Computed values

PBEsol gives Mg2Zn3SSe4 (space group R3m, no. 160) ((10-10) biaxial strain, ε = -0.8%) a mean atomic volume of 22.9 A^3/atom. r2SCAN predicts that Ba4Rh3NbO12 (space group R-3m, no. 166) has a mean atomic volume of 13.7 A^3/atom. r2SCAN predicts that Ti6RuBi2 (space group P-62m) has a mean atomic volume of 18.8 A^3/atom. r2SCAN gives MgCu7 (space group Fm-3m, no. 225) a mean atomic volume of 12.1 A^3/atom. r2SCAN gives SrCo2Ga2 (space group I4/mmm, no. 139) a mean atomic volume of 18.4 A^3/atom. r2SCAN+rVV10 gives TaV3Te8 (space group P-6m2, no. 187) a mean atomic volume of 26.4 A^3/atom. r2SCAN predicts that ScAuGa (space group P-6m2) has a mean atomic volume of 18.3 A^3/atom. r2SCAN+rVV10 predicts that LiGe2SbTe4 (space group R3m, no. 160) has a mean atomic volume of 27.4 A^3/atom. LDA gives ZrMoN (space group P4/nmm, no. 129) a mean atomic volume of 12.9 A^3/atom. HSE06 predicts that Sr7ZnMn16F48 (space group P31m, no. 157) has a mean atomic volume of 15.5 A^3/atom. r2SCAN+rVV10 predicts that BaNiSb (space group P213) has a mean atomic volume of 27.0 A^3/atom. PBEsol gives inverse perovskite Sc3InN a mean atomic volume of 17.2 A^3/atom. Measurements on it find a volume of 17.60 Å³/atom (diffraction). r2SCAN+rVV10 predicts that Na2ScSbSe4 (space group R-3m, no. 166) has a mean atomic volume of 23.9 A^3/atom. PBEsol predicts that Ga2BN2P (space group Imm2) (+2% uniaxial strain along [001]) has a mean atomic volume of 11.6 A^3/atom. PBEsol predicts that BaAgBi (space group P63/mmc) has a mean atomic volume of 31.9 A^3/atom. In experiments on BaAgBi (P63/mmc), the volume is 32.39 Å³/atom (diffraction). r2SCAN gives LiPb2 (space group P-3m1, no. 164) a mean atomic volume of 27.1 A^3/atom. r2SCAN gives perovskite KZnF3 (space group Pm-3m, no. 221) a mean atomic volume of 13.3 A^3/atom. Experimentally, it has a volume of 13.29 Å³/atom (diffraction). r2SCAN predicts that YRh3Ge2 (space group P6/mmm, no. 191) has a mean atomic volume of 16.8 A^3/atom. LDA gives galena (PbS) (space group Fm-3m) (+1.5% uniaxial strain along [110]) a mean atomic volume of 25.2 A^3/atom. Experiment gives unstrained PbS (Fm-3m) a volume of 25.86 Å³/atom (120 K, diffraction). r2SCAN gives Ga2Sn3 (space group R-3c, no. 167) a mean atomic volume of 24.7 A^3/atom. optPBE-vdW gives ZrPtSi (space group Pnma, no. 62) (ε_[100] = +3.6%, uniaxial) a mean atomic volume of 17.0 A^3/atom. As measured, unstrained ZrPtSi (Pnma) has a volume of 16.17 Å³/atom (295 K, diffraction). LDA predicts that Ir2SnGeTe8 (space group P-1, no. 2) has a mean atomic volume of 25.9 A^3/atom. r2SCAN predicts that ScV5Si5 (space group C2/m, no. 12) has a mean atomic volume of 13.6 A^3/atom. PET-MAD-S 1.6 (machine-learned potential) predicts that YB6 (space group Pm-3m, no. 221) (ε_[111] = +2%, uniaxial) has a mean atomic volume of 9.7 A^3/atom.